Q: What does r2SCAN give for Cu1 Li5 S3 (C2/c)?
A: The NN Cu–S separation is 2.38 Å and the NN Li–S separation is 2.41 Å.

Task: estimate the r2SCAN + SOC result for n-type carriers in Ag2 Hg1 Se3 Sn1 Te1 (Cm) (remark: The undoped crystal's own electrons and holes change the coefficient by 10 μV/K or more up to 10¹⁸ per cm³ at 300 K, up to 10¹⁹ at 600 K and up to 10¹⁹ at 900 K, and the second set's often at heavier doping and lower temperature too. Those values hang on the gap, and on giving electrons and holes the same relaxation time. r2SCAN can close a real gap. HSE06 gives these bands a gap of 0.23 eV).
Answer: maximum PF/τ at 300 K 2.8 ×10¹⁰ W/(m K² s), maximum PF/τ at 600 K 11 ×10¹⁰ W/(m K² s) and maximum PF/τ at 900 K 22 ×10¹⁰ W/(m K² s)

Task: estimate the r2SCAN result for C1 Cr2 Si1 Y1 (Cmcm).
Answer: ρλ figure of merit along the worst transport axis 31.9 ×10⁻¹⁶ Ω m²

Q: What does DD-RSH-CAM give for Cl_{i} in Cl2 O2 W1 (Pmc21)?
A: The donor level (+/0) above Ev is 3.15 eV, the donor level (+/0) below Ec is 1.48 eV, the acceptor level (0/−) above Ev is 4.31 eV and the acceptor level (0/−) below Ec is 0.32 eV.

Task: estimate the HSE06 result for Cs2 F4 O2 Te1 (C2/m).
Answer: calculated energy gap 5.16 eV

Task: estimate the PET-OMat-S (machine-learned potential) result for Al3 As2 Ga1 Sb2 (P3m1) ([0001], [11-20] shear strain component = +3.38%) (remark: without LO-TO splitting).
Answer: highest Γ-point phonon frequency 353 cm⁻¹

Q: What does r2SCAN+rVV10 give for Tl2ZnGeS4 (I-42m)?
A: The formation energy relative to the convex hull is 21 meV/atom, the cohesive energy is 3.44 eV atom⁻¹, the D_calc is 6.01 g/cm³ and the DFT+SOC formation energy is -0.557 eV atom⁻¹.

Task: estimate the r2SCAN result for O12 P3 Sb1 Ti1 (R3c).
Answer: bulk modulus (K) 76.2 GPa

Task: estimate the PBEsol on HSE06 bands result for n-type carriers in Al3 As4 Ga1 (P-43m).
Answer: total density-of-states effective mass at 300 K 0.16 m0, effective DOS N_eff (T = 300 K) 0.16 ×10¹⁹ per cm³, modeled Seebeck coefficient at a carrier concentration of 1 × 10¹⁸ cm⁻³ and 300 K -210 μV K⁻¹, PF_max (model, 300 K) 14 μW/(cm K²), clamped-ion dielectric permittivity ε(∞) 8.80 and static dielectric constant 10.8

Q: What does PBEsol give for α-Ta ([001] axis strained uniaxially by +1%)?
A: The mean density of states in a window of roughly ±0.2 eV centred on EF is 1.334 states/eV per atom, the mean Fermi velocity ⟨vF⟩ is 6.028 10⁵ m/s, the direction-averaged ωp is 9.065 eV, the intraband plasma frequency ωp (E ∥ ab) is 9.117 eV, the c-axis Drude plasma frequency is 8.959 eV and the direction-averaged ρλ is 4.144 10⁻¹⁶ Ω m².
In experiments on unstrained Ta (Im-3m), the plasma energy is 7.2 eV (295 K, Drude fit) and the plasma energy is 6.2 eV.

Task: estimate the a dielectric-dependent hybrid + SOC result for the Sr0.5Pb0.5Zr0.25Ti0.75O3/K0.5Na0.5Ta0.25Nb0.75O3 heterojunction, pseudomorphic on SrTiO3(001) (remark: this method failed a lab check: barrier for electrons).
Answer: conduction-band offset (K0.5Na0.5Ta0.25Nb0.75O3 minus Sr0.5Pb0.5Zr0.25Ti0.75O3) -0.492 eV

Task: estimate the HSE06 + SOC result for Ge/Si0.84375Ge0.15625 on Si0.9375Ge0.0625(110).
Answer: conduction-band offset (Si0.84375Ge0.15625 minus Ge) -0.131 eV, valence-band offset (Ge minus Si0.84375Ge0.15625) 0.919 eV, calculated energy gap of Ge 0.239 eV and calculated energy gap of Si0.84375Ge0.15625 1.027 eV

Task: estimate the r2SCAN result for La2Ni3 (Cmce) (remark: elastically unstable).
Answer: D_calc 7.95 g/cm³

Q: What does r2SCAN give for O6 Pt1 Sr1 U1 (P-31c)?
A: The electric field gradient (EFG) Vzz at oxygen nuclei is 11.1 ×10²¹ V/m², the EFG asymmetry (O) is 0.26, the O quadrupolar coupling magnitude is 6.87 MHz and the maximum oxygen nuclear quadrupole resonance (NQR) frequency is 2.03 MHz.

Q: What does r2SCAN give for As2 Ca1 Ni2 Zr1 (P63/mmc)?
A: The Zr quadrupolar coupling magnitude is 2.80 MHz, the maximum zirconium nuclear quadrupole resonance (NQR) frequency is 0.841 MHz, the electric field gradient (EFG) Vzz at nickel nuclei is 2.75 ×10²¹ V/m², the EFG asymmetry (Ni) is 0.00, the Ni quadrupolar coupling magnitude is 10.8 MHz and the maximum nickel nuclear quadrupole resonance (NQR) frequency is 5.40 MHz.

Q: What does r2SCAN + SOC give for n-type carriers in Ag2 Al1 Ga1 Se4 (I-4)?
A: The thermoelectric power at 600 K and a carrier density of 1e+18 cm⁻³ is -335 μV K⁻¹, the thermoelectric power at 600 K and a carrier density of 1e+19 cm⁻³ is -156 μV K⁻¹ and the thermoelectric power at 600 K and a carrier density of 1e+20 cm⁻³ is -49 μV K⁻¹.